zinc-blende boron phosphide | evGW0 | calculated VBM–CBM gap: 2.2 eV; vs lab value: band gap 2.0 eV (300 K)
CsPdO6Br [P312] | PBEsol | bulk modulus K: 57 GPa
Ge1 Ir1 Mg4 [C2/c, monoclinic] | r2SCAN | density of states at the Fermi energy: 0.54 per eV per atom
Cu6 Ga1 Y12 [Im-3, cubic] | r2SCAN | 4d-projected local density of states at the Fermi level per eV per yttrium atom: 0.49 | 3d-projected local density of states at the Fermi level per eV per copper atom: 0.068 | 4s-projected local density of states at the Fermi level per eV per gallium atom: 0.020 | 4p-projected local density of states at the Fermi level per eV per gallium atom: 0.18
Ca8Fe3N8 [C2/m] | r2SCAN | shortest Fe–N distance: 1.73 angstrom | shortest Ca–N distance: 2.35 angstrom
Ag1 Br4 Cu1 Zn1 [P222, orthorhombic] | HSE06 | hole effective mass (harmonic mean over directions): 1.096 m0 | ΔE_mix vs. P-42m Cu2ZnBr4 and P-42m Ag2ZnBr4: 2.432 meV atom⁻¹
SrGeN2 [Pbca] | r2SCAN | heat of formation: -0.7 eV atom⁻¹
Al1 Ca1 In1 S4 [Cmcm, orthorhombic] | r2SCAN | magnitude of e²qQ/h at the In site: 148 MHz | highest In NQR frequency: 23.8 MHz | principal EFG component Vzz at the Al site: 0.88 ×10²¹ V/m² | aluminum electric field gradient (EFG) asymmetry parameter: 0.16 | magnitude of e²qQ/h at the Al site: 3.11 MHz | highest Al NQR frequency: 0.928 MHz
Mg2Co [I4/mcm] | r2SCAN | wavelength of the dip in R(λ): 690 nm | minimum reflectance of the dip: 47 %
Fe2 O24 P6 Ti3 V1 [P1, triclinic] | r²SCAN+U | shortest P–O distance: 1.50 angstrom | shortest Ti–O distance: 1.86 angstrom | shortest V–O distance: 1.94 angstrom | shortest Fe–O distance: 2.12 angstrom
NiRh2Pt [I-4m2] | HSE06 | calculated VBM–CBM gap: 0.0 eV
Pb2V2O7 [P21/c] | r2SCAN | electron effective mass: 5.30 m0
Ba2PuTiO6 [Fm-3m] | r²SCAN+U | absolute difference between majority- and minority-spin VBM energies: 1.06 eV | energy of the other spin channel's band edge above the conduction band minimum: 0.79 eV
N1 Zr2(221) surface [P42/mnm, tetragonal] | PBEsol | electron work function: 3.2 eV
F1 Ga1 Mo1 O4 [P4/nmm, tetragonal] | r2SCAN | convex hull distance ΔE_hull: 19 meV atom⁻¹ | atomization energy per atom: 5.18 eV atom⁻¹ | density: 4.52 g/cm3
Ag1 S2 Sc1 [P-421m, tetragonal] | PET-OMat-S (machine-learned potential) | Hill-averaged shear modulus GH: 35.11 GPa | Hill Young's modulus EH: 90.19 GPa | elastic stiffness c11: 112.4 GPa | elastic stiffness c12: 46.68 GPa | elastic stiffness c13: 52.26 GPa | elastic stiffness c33: 101.2 GPa
As2 Ni5 O12 [C2, monoclinic] | r²SCAN+U | heat of formation: -1.1 eV atom⁻¹
Ag1 Li2 Pb1 [F-43m, cubic] | r2SCAN | volume per atom: 19 Å^3/atom; vs lab value: volume 18.61 Å³/atom (diffraction)
Cu2(CH4N2S)(CN)2 [P21] | r²SCAN with spin–orbit coupling | VB spin splitting: 11 meV | conduction-band spin splitting Δc: 0.00 meV
Mg2 Pt3 Rh1 Si4 [P-4m2, tetragonal] | r2SCAN | ⟨q_Bader⟩(Mg): 1.67 e | ⟨q_Bader⟩(Rh): -0.88 e | ⟨q_Bader⟩(Pt): -2.16 e | ⟨q_Bader⟩(Si): 1.01 e
IrCu2Ni [I4/mmm], -2.4% biaxial strain in the (100) plane | N12 | density of states within about 0.2 eV of the Fermi energy: 1.532 states/eV per atom | ⟨vF⟩: 1.752 10⁵ m/s | spin polarisation in the vicinity of the Fermi level: -27.14 % | largest on-site spin moment: 0.255 μB
Ag2 La2 Zn3 [C2/m, monoclinic] | r2SCAN | worst-axis resistivity scaling figure of merit ρ0 × λ: 20.0 ×10⁻¹⁶ Ω m²
BaLaB12 [Fm-3m] | r2SCAN | volume per atom: 11 Å^3/atom
Ga1 In1 Se3 [C2/m, monoclinic] | r²SCAN+rVV10 | ⟨q_Bader⟩(In): 1.18 e | ⟨q_Bader⟩(Ga): 1.04 e | ⟨q_Bader⟩(Se): -0.74 e
Sb1 Si1 Te3 [R-3, rhombohedral] | r²SCAN+rVV10 | pressure derivative of the highest mode frequency: 3.4 cm-1/GPa | Gruneisen parameter of the highest phonon mode: 0.15 | minimum mode Grüneisen parameter γ_min (ω ≥ 50 cm-1): 0.1 | volumetric elastic modulus: 22 GPa
Bi1 O4 Sc1 [P2/c, monoclinic] | PBEsol | calculated VBM–CBM gap: 1.1 eV
Pn-3m SiC2N4(100) on R-3m KLuS2(0001) | r²SCAN+rVV10 | shortest interfacial contact distance: 2.69 angstrom
Cu2 O4 Sc1(20-1) surface [C2/c, monoclinic] | r2SCAN | surface energy σ: 1.5 J/m²
ordered ZnS0.5Se0.5 [P3m1, trigonal], biaxially strained by +1% in the (0001) plane | HSE06 | calculated minimum direct band gap: 2.666 eV
As4 Cu3 O16 Zn3 [P21/c, monoclinic] | r2SCAN | shortest As–O distance: 1.65 angstrom | shortest Zn–O distance: 1.90 angstrom | shortest Cu–O distance: 1.91 angstrom
C4H8Cl2GeO2 [C2/c, monoclinic] | r²SCAN+rVV10 | ⟨q_Bader⟩(Ge): 1.22 e | ⟨q_Bader⟩(H): 0.06 e | ⟨q_Bader⟩(C): 0.45 e | ⟨q_Bader⟩(O): -1.12 e | ⟨q_Bader⟩(Cl): -0.63 e
Co2 Sn2 Ta1 V1 [Pm, monoclinic] | r2SCAN | shortest Co–Sn distance: 2.47 angstrom | shortest V–Co distance: 2.49 angstrom | shortest Ta–Co distance: 2.54 angstrom